Calculations on V$_2$MnRu$_5$ intermetallic (space group #139) with DFT (r2SCAN) yield a formation energy of -0.09 eV per atom.
With r2SCAN+U, we obtain for barium iron oxide (Ba$_2$FeO$_4$) (space group #62) (remark: has imaginary modes; without LO-TO splitting) a highest optical phonon frequency at Γ of 718 1/cm.
With DFT (r2SCAN), we obtain for the (010) surface of WMoSiGe3 (space group Cm) (8.2 Å film) an average nearest-neighbor distance of 2.587 angstrom, a z$_{max}$ − z$_{min}$ of the slab's atomic positions of 6.742 angstrom and a minimum distance between any two atoms of 2.484 angstrom.
With DFT (r2SCAN), we obtain for cadmium at the bismuth position (site 2 of 4) in a sheet of Bi$_4$Sb$_2$S$_2$Te$_7$ (x_Cd = 25%) (remark: doubtful) a workfunction of 5.65 eV.
Calculations on MgFeGeO$_4$ (space group #74) with r2SCAN+U yield a c$_v$ at 298 K of 0.596 J/g·K.
Calculations on the (10-10) surface of Ti3N (space group P6322) (ending in Ti2N over Ti2N) with DFT (r2SCAN) yield a workfunction of 3.23 eV.
Calculations on holes in Ba$_3$(BO$_3$)P (space group #194) with r2SCAN + SOC yield a Seebeck coefficient S at T = 600 K and doping concentration 1e+18 cm⁻³ of 692 uV/K, a Seebeck coefficient S at T = 600 K and doping concentration 1e+19 cm⁻³ of 494 uV/K, a Seebeck coefficient S at T = 600 K and doping concentration 1e+20 cm⁻³ of 295 uV/K and a Seebeck coefficient S at T = 600 K and doping concentration 1e+21 cm⁻³ of 89 uV/K.
Calculations on Li3NiCoMnO6 (space group C2) with r2SCAN+U yield a NN Mn–O separation of 1.91 angstrom, a NN Co–O separation of 1.93 angstrom, a NN Li–O separation of 2.02 angstrom and a NN Ni–O separation of 2.04 angstrom.
With DFT (r2SCAN), we obtain for Mg$_6$AgGa$_2$ intermetallic (space group #12) a C$_{11}$ of 83.3 GPa, a C$_{12}$ of 42.0 GPa, a C$_{13}$ of 29.0 GPa, a C$_{22}$ of 79.2 GPa, a C$_{23}$ of 28.9 GPa and a C$_{33}$ of 92.6 GPa.
With DFT (r2SCAN), we obtain for ZrTa4Nb (space group P-3m1) a K$_0$ of 173 GPa.
Calculations on CsRb3Np2S6 (space group C2/m) with r2SCAN+rVV10 yield an energy above the convex hull of 44 meV/atom, a cohesive energy per atom of 4.31 eV per atom, a density ρ of 4.77 g/cc and a spin-orbit-corrected formation energy per atom of -1.675 eV per atom.
Calculations on Sc$_4$Pt$_5$Ag intermetallic (space group #123) with DFT (r2SCAN) yield an optical dielectric constant (real part, 633 nm) of -1.7 and an ε″(633 nm) of 11.
With r2SCAN+rVV10 with HSE06 band edges, we obtain for 1L-Mg(OH)$_2$/1L-ZrNI (remark: this method failed a lab check: barrier for holes) a valence band step from Mg(OH)$_2$ to ZrNI of 0.250 eV.
With DFT (r2SCAN), we obtain for hafnium cobalt silicide (HfCoSi) (space group #62) a C$_{11}$ of 325 GPa, a C$_{12}$ of 90.9 GPa, a C$_{13}$ of 125 GPa, a C$_{22}$ of 267 GPa, a C$_{23}$ of 158 GPa and a C$_{33}$ of 298 GPa.
Calculations on Ba$_2$Ir$_2$GaSn$_3$ intermetallic (space group #8) with DFT (r2SCAN) yield a V/N of 26.0 Å³ per atom.
With DFT (r2SCAN), we obtain for MgHfZrCu (space group P4mm) an energy width ΔE of the hyperbolic window of 0.00 eV and a mean imaginary dielectric constant ε₂ due to interband transitions at wavelengths of 800 to 2500 nm of 41.
With DFT (r2SCAN), we obtain for pyrite-type PdSb$_2$ an electron-phonon resistivity at 300 K of 35.0 uOhm cm. Experiment gives it a resistivity of 75.9 μΩ cm (pyrite-type cubic, single crystal, 300 K, four-probe resistivity).
Calculations on a rhombohedral KPrS$_2$(10$\bar{1}$4)/tetragonal SnO$_2$(101) stack with r2SCAN+rVV10 with HSE06 band edges (remark: 4f levels left out) yield a valence band step from SnO$_2$ to KPrS$_2$ of 1.62 eV and a conduction band step from SnO$_2$ to KPrS$_2$ of 1.84 eV.
Calculations on IrSF (space group #156) with r2SCAN+rVV10 and r2SCAN yield a phonon frequency ω of the mode with the highest Raman intensity of 325 1/cm, an area percentage of the strongest Raman peak of 57, a Raman scattering efficiency of the most intense mode of 4700 ×10⁻⁹ per cm per sr, a differential Raman cross section per unit volume summed over all lines of 8300 ×10⁻⁹ per cm per sr and a Tr(ε$_∞$)/3 of 8.62.
Calculations on Cu3VO6 (space group Cmc21) (at 300 K) with DFT (r2SCAN) yield a volumetric specific heat at constant volume of 2.50 MJ/(m³ K).
With r2SCAN+U, we obtain for Ba3SrFe2O9 (space group P-3m1) a magnetic moment of 0.00 μ_B/atom.
Calculations on VO2 (space group P21/c) with r2SCAN+U yield a K$_0$ of 196 GPa. In the lab, VO2 (monoclinic M1, P21/c) shows a bulk modulus of 213 GPa (300 K, high-pressure powder XRD).
With r2SCAN+rVV10, we obtain for cesium phosphide (Cs$_2$P$_3$) (space group #70) an energy above the convex hull of 0.0 meV/atom, a cohesive energy per atom of 3.06 eV per atom and a density ρ of 3.39 g/cc.
With DFT (r2SCAN), we obtain for lanthanum silver silicide (LaAgSi$_2$) (space group #63) a main component V$_{zz}$ of the EFG tensor at La of 0.56 ×10²¹ V/m², an asymmetry parameter η of the La EFG tensor of 0.31, an unsigned quadrupole coupling constant (QCC) of La of 2.81 MHz, a highest ν$_{NQR}$(La) of 0.596 MHz, a main component V$_{zz}$ of the EFG tensor at Ag of -3.10 ×10²¹ V/m² and an asymmetry parameter η of the Ag EFG tensor of 0.42.
Calculations on Hf$_2$PdAu$_3$ intermetallic (space group #99) with DFT (PBEsol) yield a lowest ω$_{opt}$(Γ) (< 0 if imaginary) of 69.49 1/cm, a phonon-induced electrical resistivity parallel to the basal plane at 300 K of 13.94 uOhm cm, a ρ$_c$ (phonon-limited, 300 K) of 81.47 uOhm cm, an EPC constant λ of 0.193 and an electronic mean free path ℓ at 300 K of 13.04 nm.
With hybrid DFT (HSE06), we obtain for B19 WIr (space group Pmma) (+2.4% uniaxial strain along [001]) (remark: doubtful) a mean magnitude of the group velocity on the Fermi surface of 6.214 10⁵ m/s.
Calculations on melt-quenched amorphous Si$_{27.5}$La$_{13.5}$O$_{26.6}$N$_{32.5}$ with r2SCAN+rVV10 (remark: a learned potential made the glass) yield a harmonic heat capacity at 500 K of 0.581 J/g·K and a harmonic heat capacity at 600 K of 0.613 J/g·K.
With band alignment in G0W0 (on r2SCAN's bands), we obtain for the (11-20) surface of Cs2Zr(BO3)2 (space group R-3m) a surface IP (G0W0) of 6.97 eV and a surface electron affinity from one-shot GW of 0.74 eV.
Calculations on Mg3GaC (space group Pm-3m) with hybrid DFT (HSE06) yield a lowest ω$_{opt}$(Γ) (< 0 if imaginary) of 136.3 1/cm.
With r2SCAN+rVV10, we obtain for (NH$_4$)$_2$BeF$_4$ (space group #62) an energy above the convex hull of 0.0 meV/atom, a cohesive energy per atom of 3.88 eV per atom and a density ρ of 1.78 g/cc.
Calculations on a bcc Li(100)/aragonite-type LaBO$_3$(101) junction with r2SCAN+rVV10 yield a shortest distance across the interface of 1.91 angstrom and a dipole-induced potential shift at the interface of 1.76 eV.
With r2SCAN+rVV10, we obtain for Pm-3m PrCd(110) on Ia-3 Gd2O3(110) a shortest distance across the interface of 2.35 angstrom and a dipole-induced potential shift at the interface of 2.09 eV.